Formula & Space group & System & Theory & Cell volume per atom [Å³ per atom] & experiment \\
\hline
BaCu3Si & No. 129 & - & r2SCAN+rVV10 & 18.7 & - \\
rutile SnO2 & - & - & WC & 12.6 & volume = 11.92 Å³/atom (diffraction) \\
SnGe6Se3S2Te2 & No. 44 & - & GGA-PBEsol & 23.2 & - \\
Y3RhSn3Ge2 & No. 189 & - & r2SCAN meta-GGA & 22.6 & - \\
Rb5ErMo4O16 & P2/c & - & r2SCAN meta-GGA & 18.2 & - \\
double perovskite Ba2LuSbO6 & - & - & r2SCAN meta-GGA & 14.7 & - \\
PdAl4Si & No. 141 & - & r2SCAN meta-GGA & 17.4 & - \\
Sr2N2I & No. 15 & - & r2SCAN meta-GGA & 23.4 & - \\
InGaS3 & P61 & - & r2SCAN+rVV10 & 23.3 & - \\
Mo2W3Ni & No. 38 & under 8 GPa & HSEsol & 14.4 & - \\
Ag3NO3S & No. 161 & - & GGA-PBEsol & 14.1 & Ag3NO3S (P213): volume = 15.58 Å³/atom (diffraction) \\
VRu3 & No. 221 & - & HSE06 hybrid DFT & 13.2 & - \\
HfTi3O8 & P422 & - & rVV10 & 10.2 & - \\
CoNi3 & No. 139 & - & MEAM (force field) & 11.0 & - \\
WMoO6 & No. 2 & - & r2SCAN+U+rVV10 & 12.6 & - \\
CdZnSeS & No. 156 & - & r2SCAN meta-GGA & 24.0 & - \\
K2LiSb & No. 160 & - & PET-MAD-S 1.6 (machine-learned potential) & 33.5 & - \\
YSF & No. 62 & under biaxial strain of -1% in the (001) plane & r2SCAN+D3(BJ) & 19.9 & unstrained YSF (P63/mmc): volume = 19.75 Å³/atom (diffraction) \\
Cs4SnO4 & No. 70 & - & r2SCAN meta-GGA & 26.4 & Cs4SnO4 (P21/c): volume = 25.88 Å³/atom (diffraction) \\
Cu7Se2S2 & No. 65 & - & r2SCAN meta-GGA & 15.9 & - \\
YZrSi2 & Pmc21 & - & r2SCAN meta-GGA & 19.5 & - \\
CuNb2S6 & C2/m & - & r2SCAN+rVV10 & 19.3 & - \\
CsAgYBr5 & No. 15 & - & r2SCAN+rVV10 & 35.8 & - \\
GeSi3 & No. 122 & +1.5% uniaxial strain parallel to [100] & r2SCAN meta-GGA & 20.9 & - \\
Cu2TeBr6 & No. 148 & - & vdW-DF-cx & 26.4 & - \\
PbO2 & No. 12 & - & r2SCAN+SOC & 14.7 & PbO2 (P42/mnm): volume = 13.88 Å³/atom (diffraction) \\
MgCdZnS3 & Imm2 & - & GGA-PBEsol & 22.1 & - \\
FeRh4ZnAl2 & No. 123 & - & r2SCAN meta-GGA & 13.2 & - \\
Fe3Ni & No. 123 & - & r2SCAN meta-GGA & 11.6 & - \\
Cd2HgAsI3 & Pm & - & GGA-PBEsol & 37.3 & - \\
Ac2FeSbO7 & No. 74 & - & r2SCAN+U & 14.3 & - \\
KScW2O8 & No. 15 & - & r2SCAN meta-GGA & 12.4 & - \\